DFT results

crystal & symmetry & case & method & remark & result & measured \\
\hline
Ni6CuAl5 & Immm & - & r²SCAN & - & average Bader volume of Ni 16.5 Å^3; average Bader volume of Cu 11.7 Å^3; average Bader volume of Al 5.6 Å^3 & - \\
KTP-type RbTiO(PO$_4$) & - & - & r2SCAN shifted to the HSE06 gap & - & static index of refraction (electronic only) 1.82; high-frequency relative permittivity 3.30; 589 nm refractive index 1.86; Δn (long-wavelength limit) 0.073; Δn(589 nm) 0.084; Abbe value 27 & refractive index = 1.8551 (single crystal, at 404.7 nm, least principal value, 298 K), size of the birefringence = 0.0884 (at 1064 nm) \\
Co1 Hf1 Si1 & Pnma & - & r²SCAN & - & crystallographic density D$_x$ 10.25 g/cm^3; E$_{compound}$ − E$_{competing}$ phases -50 meV atom⁻¹; cohesive energy 6.06 eV atom⁻¹; N(E$_F$) 0.40 per eV per atom & - \\
Cd4 Pb1 Se1 Te4 & I4/mmm & on the lattice of PbSn4SeTe4 & PBEsol & - & frequency of the lowest Γ-point optical mode (negative values denote imaginary frequencies) -25.41 cm-1 & - \\
Co6 Si1 V5 & Cmmm & - & r²SCAN & - & net magnetic moment μ 0.91 μB per atom & - \\
C$_{12}$H$_{11}$NO$_7$ & P$\bar{1}$ & - & HSE06 & - & theoretical bandgap energy 3.60 eV & - \\
S2 Sc3 Te2 & C2/m & - & r²SCAN & - & B$_0$ 60 GPa & - \\
Co4 Fe1 Mn3 & P4/mmm & - & r²SCAN & - & CIELAB lightness L* 77; CIELAB yellow-blue coordinate b* -2; CIE 1976 a,b chroma 2 & - \\
orthorhombic acetic acid (C$_2$H$_4$O$_2$) & - & - & r2SCAN+rVV10 & - & rigidity modulus 5.8 GPa; E 15.1 GPa; Poisson's ratio 0.30; crystallographic density D$_x$ 1.43 g/cm^3; bulk modulus of elasticity 12.2 GPa; universal anisotropy 0.72 & - \\
Al1 B2 (11$\bar{2}$0) & P6/mmm & 6.0 Å film & HSE06 & - & average DOS within approximately ±0.2 eV of the Fermi level 0.184 states/eV per atom & - \\
Ga1 In3 S4 & Cmcm & - & r²SCAN & - & directionally averaged hole effective mass (harmonic mean) 0.571 m0 & - \\
Ge3 Sr7 & P6$_3$mc & - & r²SCAN & - & EFG tensor eigenvalue V$_{zz}$ for Ge -4.46 ×10²¹ V/m²; quadrupole asymmetry parameter for germanium 0.18; absolute value of the nuclear quadrupole coupling constant of germanium 21.1 MHz; highest nuclear quadrupole resonance frequency of germanium 3.51 MHz & - \\
Au2 N1 Nb3 & P4$_1$32 & - & r²SCAN & - & atomic volume 15.0 A^3/atom & - \\
Ir1 La2 Pt1 & P$\bar{3}$m1 & - & r²SCAN & - & elastic constant C$_{11}$ 129 GPa; elastic constant C$_{12}$ 81.9 GPa; elastic constant C$_{13}$ 70.4 GPa; elastic constant C$_{33}$ 139 GPa; elastic constant C$_{44}$ 30.9 GPa; elastic constant C$_{14}$ 6.3 GPa & - \\
Al5 Cu1 Mn4 & P4/mmm & - & r²SCAN & metallic, and in good metals electrons carry most of the heat & K/G 1.30; longitudinal sound velocity 6.43 km s⁻¹; transverse sound velocity 3.97 km s⁻¹; v$_m$ 4.38 km s⁻¹; Debye temperature (Θ$_D$) 545 K; glass limit of κ$_{lat}$ 1.4 W/m·K & - \\
As2 Pd7 Sc1 & I4/mmm & - & r²SCAN & - & elastic constant C$_{11}$ 204 GPa; elastic constant C$_{12}$ 128 GPa; elastic constant C$_{13}$ 131 GPa; elastic constant C$_{33}$ 197 GPa; elastic constant C$_{44}$ 61.9 GPa; elastic constant C$_{66}$ 36.4 GPa & - \\
Ag1 Pu1 Rb1 S2 Se1 & P2$_1$/m & - & HSE06 & - & theoretical smallest direct band-gap energy E$_g$,dir 0.58 eV & - \\
chalcopyrite-ordered InGaAs$_2$ & - & at 600 K & r2SCAN+rVV10 & - & lattice thermal conductivity (k$_L$) 7.4 W/m·K; isotopically pure lattice thermal conductivity 7.4 W/m·K; lattice thermal conductivity at a grain size of 100 nm 3.7 W/m·K; thermal diffusivity α (lattice only) 4.6 mm²/s; volumetric heat capacity at constant volume 1.62 MJ/(m³ K); heat-capacity-weighted anharmonic phonon linewidth as a percentage of frequency 1.8 & - \\
Ni1 O4 Sb1 & Imma & - & r2SCAN+U & - & energy above the convex hull 216 meV atom⁻¹; crystallographic density D$_x$ 5.44 g/cm^3; spin-orbit-corrected formation energy per atom -1.200 eV atom⁻¹ & - \\
O2 Pt1 & P6$_3$mc & H$_\text{i}$, in equilibrium with the phases into which the crystal would decompose & r2SCAN+rVV10 with HSE06 band edges & - & ΔH$_f$ (E$_F$ = E$_{VBM}$ + E$_g$/2) 1.02 eV & - \\
Y2PdRh & P4/mmm & - & HSE12s & - & average DOS within approximately ±0.2 eV of the Fermi level 0.519 states/eV per atom; avg. Fermi velocity v$_F$ 6.080 10⁵ m/s & - \\
La6AlGe2 & Immm & - & r²SCAN & - & average Bader volume of La 30.2 Å^3; average Bader volume of Al 39.9 Å^3; average Bader volume of Ge 30.1 Å^3 & - \\
Co1 Fe6 Mn1 Ni2 Pd2 & Pm & 2 + 2 superlattice & PET-OMat-S (machine-learned potential) & - & atomic volume 12.1 A^3/atom & - \\
Fe3 Rh12 Zn1 & P4/mmm & - & r²SCAN & - & electronic density of states at the Fermi level N(E$_F$) 0.81 per eV per atom & - \\
BiSbO3 & C2/c & - & r2SCAN shifted to the HSE06 gap & - & static index of refraction (electronic only) 2.31; high-frequency relative permittivity 5.32; 589 nm refractive index 2.42; Δn (long-wavelength limit) 0.080; Δn(589 nm) 0.083; Abbe value 14 & - \\
Al1 O6 Sb1 Zr1 & P4$_2$nm & - & HSE06 & - & high-frequency relative permittivity 3.86; refractive index (RI) 1.96; birefringence 0.108; below-gap reflectance 0.106; clamped-ion polarisability 11.6 Å³ per formula unit & - \\
As2 Ca1 Ru2 & I4/mmm & - & r²SCAN & - & plasma frequency along the a axis 3.4 eV; Drude plasma energy ħω_p in the c direction 4.5 eV & - \\
Hf1 In5 Mn1 & P4/mmm & - & r²SCAN & - & EFG tensor eigenvalue V$_{zz}$ for Hf -8.25 ×10²¹ V/m²; quadrupole asymmetry parameter for hafnium 0.00; absolute value of the nuclear quadrupole coupling constant of hafnium 673 MHz; highest nuclear quadrupole resonance frequency of hafnium 144 MHz; EFG tensor eigenvalue V$_{zz}$ for Mn 0.94 ×10²¹ V/m²; quadrupole asymmetry parameter for manganese 0.00 & - \\
alpha-PbO2-type SnO$_2$ & Pbcn & - & G0W0 with spin-orbit coupling & - & theoretical bandgap energy 3.60 eV & SnO2 (Pbcn): band gap = 3.74 eV (film, optical transmission) \\
S1 Se4 Sn5 (100) & I4/mmm & 4.2 Å film & LDA & - & surface electron affinity χ 3.99 eV & - \\
Mg4 Zn1 & I4/m & - & r²SCAN & - & Zn 3d projected DOS at the Fermi level (states/eV per Zn atom) 0.006 & - \\
Al1 Au1 C1 Sc2 & P4/mmm & - & r²SCAN & - & Sc 3d projected DOS at the Fermi level (states/eV per Sc atom) 0.79; Au 5d projected DOS at the Fermi level (states/eV per Au atom) 0.088; Al 3p projected DOS at the Fermi level (states/eV per Al atom) 0.20; C 2p projected DOS at the Fermi level (states/eV per C atom) 0.16 & - \\